Computed values

r2SCAN gives Rh8Pt (I4/mmm, no. 139) a bulk modulus of 283 GPa.
r2SCAN gives Rh2PdSn2 (P4/mbm, no. 127) a mean Bader atomic volume of rhodium of 17.6 Å^3, a mean Bader atomic volume of palladium of 19.1 Å^3 and a mean Bader atomic volume of tin of 15.8 Å^3.
r2SCAN0 gives Ga2Al4AsBi5 (P3m1) (remark: doubtful) a calculated minimum direct energy gap of 0.521 eV.
r2SCAN gives Ca2Pt7 (R-3m, no. 166) an ε2^inter(0.5 eV) of 102, an ε2^inter(0.75 eV) of 59, an ε2^inter(1 eV) of 56, an ε2^inter(1.25 eV) of 38, an ε2^inter(1.5 eV) of 34 and an ε2^inter(2 eV) of 20.
r2SCAN+rVV10 predicts that the delafossite PtCoO2(0001)/olivine-type BeAl2O4(010) interface (remark: this method failed a lab check: work of separation) has a work of interfacial separation of 1.96 J/m2.
HSE06 gives Mo2N (I41/amd) a formation enthalpy of -0.25 eV atom⁻¹. As measured, Mo2N (I41/amd) has a formation enthalpy of -81.89 kJ/mol, or -0.2829 eV/atom (powder, 298 K, combustion calorimetry).
SevenNet-l3i5 (machine-learned potential) predicts that CuAl (Amm2, no. 38) has a mean atomic volume of 15.0 Å3/atom. Experimentally, CuAl (C2/m) has a volume of 14.03 Å³/atom (diffraction).
r2SCAN+rVV10 shifted to the HSE06 gap gives NaAg5Br6 (C2/m, no. 12) a calculated absorption threshold measured from the band-gap energy of 1.56 eV, a direct absorption onset at α = 10 μm⁻¹ of 4.28 eV, an α_direct at λ = 589 nm of 0.00 per μm and an ideal solar cell efficiency η (thickness L = 0.5 μm, direct absorption) of 0.5 %.
r2SCAN gives Al2Mo3O12 (Pbcn) an E_hull of 0.0 meV/atom, a cohesive energy per atom of 5.88 eV atom⁻¹ and a calculated density of 3.42 g/cm^3.
r2SCAN+rVV10 with HSE06 band edges predicts that I on Te's site in MgBe2Te3 (Cc) (site 4a at 0.36 0.4 0.1) has a zero-phonon energy for hole capture at a centre of charge 0 of 2.33 eV, a reorganization energy for hole capture by the q = 0 defect of 0.83 eV, a mean phonon energy ħω for hole capture at q = 0 of 29 meV, a lower-bound estimate of the Huang–Rhys parameter S for hole trapping in charge state 0 of 28.3, a classical nonradiative hole-trapping barrier (defect charge 0 before capture) of 0.67 eV and a vertical emission energy for radiative hole capture by the 0 state of 1.50 eV.
r2SCAN predicts that CsSrF3 (R3c, no. 161) (lattice fixed to that of CsBaF3) has an orientationally averaged electronic relative permittivity εr,∞ of 2.037, an orientationally averaged refractive index in the long-wavelength limit of 1.427 and a refractive index difference ne − no of 0.000.
r2SCAN+rVV10 predicts that Y(NO3)3 (P21/c) has a density of states effective mass of holes of 11 m₀, an effective density of states at the valence band edge at 300 K of 9.6e+20 per cm³ and an energy spacing of the two uppermost valence bands of 0.00 eV.